cubic ordered K0.25Li0.75F (No. 221); optB88-vdW (remark: doubtful: the cell and its end members may not have kept one structure); LiF–KF mixing energy (Fm-3m endmembers as reference) 310.2 meV atom⁻¹
CsCl-type LaIn (Pm-3m), (211) surface; r²SCAN+rVV10; WF 3.07 eV
rhombohedral intermetallic MgSc (No. 166); PET-OMAD-S (machine-learned potential); elastic Debye temperature θD 354.1 K
orthorhombic RbI3 (rubidium iodide) (No. 62), H at an interstitial site (H_i); the study of a defect (r²SCAN+rVV10, against HSE06's band edges); mid-gap defect formation energy in the most favourable chemical-potential limit 1.46 eV
monoclinic PdAu2TiO6 (palladium gold titanium oxide) (No. 12); rev-vdW-DF2; mean atomic volume 12.9 Å³ per atom
rock-salt AsSc (No. 225), +2.4% biaxial strain in the (001) plane; PBEsol (remark: without LO-TO splitting); highest Γ-point phonon frequency 258 1/cm
rhombohedral TaS2 (tantalum sulfide) (No. 166), 2D sheet, 4 layers; rev-vdW-DF2; energy of cleavage 0.55 J m-2
SrSnO3 (Imma); r2SCAN; ε(0) 17.0; vs lab value: SrSnO3 (perovskite, Pnma): static permittivity = 18 (ceramic, 293 K, at 1 MHz)
CaZn2Al2 (I4/mmm); linear response in PBEsol; electron-phonon coupling constant 0.30
tetragonal intermetallic ZrWAl6 (No. 123); SevenNet-l3i5 (machine-learned potential); min. optical phonon freq. at Γ (imag. as negative) 100.6 1/cm
TlSnF3 (Pc); r²SCAN+rVV10; volumetric mass density 6.73 g/cm³; formation energy ΔEcp relative to the most competing phases 7 meV atom⁻¹; cohesive energy (E_coh) 3.95 eV/atom
trigonal ordered In0.5Al0.5N (No. 156), +1.6% biaxial strain in the (0001) plane, other dimensions held; SevenNet-l3i5 (machine-learned potential); elastic strain energy 7.409 meV atom⁻¹; ⟨σ∥⟩ (tension positive) 5.427 GPa
trigonal Hf3MoAl2N2 (hafnium molybdenum aluminum nitride) (No. 156); MACE-MPA-0 (machine-learned potential); bulk modulus B0 153 GPa
trigonal intermetallic Ni2InGa2 (No. 164); r2SCAN; mean atomic volume 15.1 Å³ per atom
LiCaLaN2 (P3m1); r²SCAN+rVV10; ε(0) 32.3
ZrNI (C2/c); r²SCAN+rVV10 (remark: without LO-TO splitting); highest Γ-point phonon frequency 657 1/cm
TiN on nitride planes Al·Al·Al·Al·Al·Al·Al·Al·Al on GaN at −2.4% strain, In in channel plane 3; PBEsol (remark: planes in order from the GaN); min. buckling of a nitride atomic layer 0.60 Å; 2DEG depth z_2DEG 5.76 Å
Heusler InMgNi2; PBEsol; volumetric mass density 7.512 g/cm³; average distance from each atom to its closest neighbor 2.641 Å; a-axis length 6.098 Å; ⟨d⟩ from the Mg site to its 8 NNs 2.641 Å; vs lab value: a = 6.167 Å (Cu2MnAl type)
rhombohedral intermetallic CaTh2Co2 (No. 166); r2SCAN; net magnetic moment μ 0.00 μB/atom
rock-salt BrNa (No. 225), at 0.5 GPa; LDA; mean atomic volume 24.0 Å³ per atom; vs lab value: BrNa (Fm-3m) at ambient pressure: volume = 26.65 Å³/atom (305 K, diffraction)
HfTiOs2 (Fm-3m); r2SCAN; r2SCAN electron-phonon resistivity at 300 K in the lowest-resistivity direction 5.66 micro-ohm cm; r2SCAN electrical resistivity anisotropy ratio (max/min) 1; r2SCAN electron-phonon resistivity at 77 K in the Ziman approximation 0.73 micro-ohm cm; r2SCAN relative temperature coefficient of the electron-phonon resistivity, d(ln ρ)/dT, at 300 K 0.375 % per K; Drude relaxation time at 300 K 84.4 fs; Drude plasma frequency calculated with r2SCAN 3.20 eV
SrSe (Fm-3m), on the lattice of SrS; HSE06@PBE; calculated minimum direct band gap 3.458 eV; vs lab value: unstrained SrSe (NaCl structure, Fm-3m): smallest direct gap = 4.47 eV (2 K, at X)
HgZn(SCN)4 (I-4); r2SCAN; calculated energy band gap 2.86 eV
MnTaO3F (Cc); a learned potential, on a structure that the potential relaxed and DFT didn't; V_MLIP (MLIP-relaxed geometry, not DFT-relaxed) 12.10 Å³ per atom; ΔEf with both energy and relaxation from an ML potential instead of DFT -2.904 eV/atom; ML-potential decomposition energy (negative if stable, structure relaxed by the potential and not by DFT) 46 meV atom⁻¹
RbAuTeO6 (Imma); r2SCAN; volumetric mass density 6.46 g/cm³; cohesive energy (E_coh) 3.41 eV/atom
rhombohedral Ir2S3 (iridium sulfide) (No. 167); r2SCAN; mean atomic volume 16.4 Å³ per atom
LaIr2B2 (I4/mmm); PBE; enthalpy of formation -0.67 eV/atom
rhombohedral MgTiO2 (magnesium titanium oxide) (No. 160); r2SCAN; net magnetic moment μ 0.00 μB/atom
hexagonal BaCuAs (barium copper arsenide) (No. 187); r2SCAN; mean atomic volume 25.0 Å³ per atom
cubic intermetallic Ca4PdCd3 (No. 229); phonons alone in r²SCAN, at 300 K; electronic mean free path ℓ at T = 300 K calculated with r²SCAN 7.3 nm
Si: silicon with 2 C added and 4 Si removed, in charge state −2, structure 9d3a9b; PBEsol; energy difference ΔE with respect to the starting configuration 0.00 eV
orthorhombic CuGaCl4 (copper gallium chloride) (No. 16); r2SCAN; volumetric mass density 1.79 g/cm³; formation energy ΔEcp relative to the most competing phases 14 meV atom⁻¹; cohesive energy (E_coh) 3.09 eV/atom